Reported measurements

| formula | band gap [eV], measured |
|---|---|
| Pb0.86Sr0.14Se (Fm-3m, FTIR transmission, 77 K) | 0.6 |
| YbB12 (Fm-3m, electrical resistivity) | 0.01 |